{"formula": "CaSiN2", "sg": "Pbca", "case": "Tb on Ca's site, site 8c at 0.15 0.23 0.19", "xc": "r2SCAN with HSE06 band edges", "remark": "further charges may be stable; 4f levels left out", "(+1/0) level relative to the valence band maximum [eV]": 3.87, "(+1/0) level's depth below the conduction band minimum [eV]": 0.88}
{"formula": "PtAgSn6", "sg": "R-3", "xc": "PET-OMat-S (machine-learned potential)", "compression modulus [GPa]": 55}
{"formula": "Ti2TaCr", "sg": "P4/mmm", "xc": "MACE-MPA-0 (machine-learned potential)", "volume [Å³ per atom]": 15.6}
{"formula": "TiRhPt", "sg": "P6_3/mmc", "xc": "DFT-r2SCAN", "CIE 1976 lightness": 81, "CIE 1976 a* coordinate": 0.00, "CIE 1976 b* coordinate": 2, "metric chroma C*ab": 2}
{"formula": "Lu2HfC2", "sg": "Immm", "xc": "DFT-HSE06", "density of states within about 0.4 eV of the Fermi energy [states/eV per atom]": 0.238, "frequency of the highest optical mode at Γ in the computed cell [cm⁻¹]": 623.7}
{"formula": "Sr2AcAlO5", "sg": "I4/mcm", "xc": "DFT-r2SCAN", "n-type DOS effective mass [m_0]": 2.1, "effective density of states in the conduction band at 300 K [cm⁻³]": 7.9e+19, "spacing of the two lowest CBs [eV]": 0.54, "effective mass of holes [m_0]": 2.0, "effective hole mass for density of states calculations [m_0]": 6.0, "hole effective density of states (Nv) at 300 K [cm⁻³]": 3.7e+20}
{"formula": "AgCrO4", "sg": "C2/m", "xc": "r2SCAN+rVV10", "nearest-neighbour bond length d(Cr–O) [Å]": 1.59, "nearest-neighbour bond length d(Ag–O) [Å]": 2.14}
{"formula": "Ga3AlP4", "sg": "I-42m", "case": "Al vacancy, in the growth that favours it most", "xc": "r2SCAN with HSE06 band edges", "remark": "further charges may be stable", "formation energy (charge +3, Fermi level at VBM) [eV]": 1.26, "formation energy (charge +2, Fermi level at VBM) [eV]": 1.86, "formation energy (charge +1, Fermi level at VBM) [eV]": 2.32, "formation energy (charge -1, Fermi level at VBM) [eV]": 4.66, "formation energy (charge -2, Fermi level at VBM) [eV]": 5.47, "formation energy (charge -3, Fermi level at VBM) [eV]": 7.02}
{"formula": "YPd2Ge2", "sg": "I4/mmm", "xc": "DFT-r2SCAN", "spectral extent of optical hyperbolicity [eV]": 0.00, "⟨ε2^inter⟩ (800–2500 nm)": 25}
{"formula": "Ba3Fe2O5Te", "sg": "P4/mmm", "case": "300 K", "xc": "DFT-r2SCAN", "lattice thermal conductivity along the a axis within a single 100 nm grain [W/(m K)]": 2.6, "lattice thermal conductivity along the b axis within a single 100 nm grain [W/(m K)]": 2.6, "κL ∥ c (within one 100 nm grain) [W/(m K)]": 1.3}
{"formula": "OsSbS", "sg": "P2_1/c", "xc": "r2SCAN+rVV10", "ΔEf [eV per atom]": -0.35}
{"formula": "BaCdPo2", "sg": "Pnma", "case": "(100) surface", "xc": "r2SCAN+rVV10", "specific surface energy [J/m^2]": 0.45}
{"formula": "Y3Pd2Al7", "sg": "R-3m", "case": "Ag atom occupying a Pd lattice site (Ag_Pd), site fraction 1/8", "xc": "DFT-r2SCAN", "unit-cell parameter a [Å]": 5.498, "c lattice constant [Å]": 25.96, "average bond length at the dopant site (6 nearest neighbors) [Å]": 2.659, "per-atom volume change ΔV/V0 [%]": 0.335}
{"formula": "NbAl5", "sg": "P-62c", "xc": "linear response in PBEsol", "electron-phonon coupling strength": 0.72}
{"formula": "Mn2FeIr", "sg": "I-4m2", "xc": "DFT-r2SCAN", "⟨ε2^inter⟩ (800–2500 nm)": 32}
{"formula": "ScTaIr2Sb2", "sg": "Pmn2_1", "xc": "HSE06+SOC", "intrinsic carrier density at 600 K [cm⁻³]": 9.9e+14, "intrinsic carrier density at 900 K [cm⁻³]": 7.7e+16}
{"formula": "SrSnB2S6", "sg": "R-3", "xc": "DFT-r2SCAN", "magnitude of e²qQ/h at the S site [MHz]": 17.7, "position of the highest-frequency peak in the sulfur NQR spectrum [MHz]": 9.93}
{"formula": "full-Heusler Fe2TiSi", "xc": "DFT-HSE06", "calculated minimum direct band gap [eV]": 2.11, "experiment": "Fe2TiSi (full Heusler L2_1, Fm-3m): band gap = 0.4 eV (film, 300 K, optical absorption)"}
{"formula": "GdSeCl", "sg": "Pmmn", "xc": "r2SCAN+rVV10", "hull distance [meV atom⁻¹]": 40, "atomization energy per atom [eV per atom]": 5.13, "mass density [g/cc]": 5.15}
{"formula": "LuSeI", "sg": "Pmmn", "xc": "DFT-HSE06", "calculated bandgap [eV]": 2.97}
{"formula": "RuMo2Se4", "sg": "P-1", "case": "N atom occupying a Se lattice site (N_Se), Wyckoff site 2i, x = 0.37, y = 0.63, z = 0.27", "xc": "r2SCAN with HSE06 band edges", "remark": "further charges may be stable", "ZPL (e⁻ capture at q = 0) [eV]": 0.59, "lattice relaxation energy for electron capture by the 0 charge state [eV]": 0.09, "mean phonon energy of the q → q − 1 electron-capture transition with q = 0 [meV]": 36, "lower-bound estimate of the Huang–Rhys parameter S for electron trapping in charge state 0": 2.5, "classical barrier for nonradiative electron capture in the 0 charge state [eV]": 0.69, "luminescence peak if a centre of charge 0 captures an electron radiatively [eV]": 0.50}
{"formula": "ordered Hf0.875Ti0.125O2", "sg": "P-1", "case": "electron carriers", "xc": "r2SCAN+SOC", "remark": "The electrons are so heavy that they may hop rather than move in bands, which the calculation assumes", "maximum power factor per unit relaxation time (PF/τ) at 300 K [×10¹⁰ W/(m K² s)]": 0.81, "maximum power factor per unit relaxation time (PF/τ) at 600 K [×10¹⁰ W/(m K² s)]": 0.60, "maximum power factor per unit relaxation time (PF/τ) at 900 K [×10¹⁰ W/(m K² s)]": 0.54}
{"formula": "monazite NdPO4(001)/cubic Xe(110) interface", "xc": "r2SCAN+rVV10", "work of separation W_sep [J/m^2]": 0.19, "shortest distance across the interface [Å]": 3.43, "interface dipole Δ [eV]": 0.63}
{"formula": "CsRbLi4Bi2", "sg": "Pmm2", "xc": "DFT (LDA)", "ΔEf [eV per atom]": -0.58}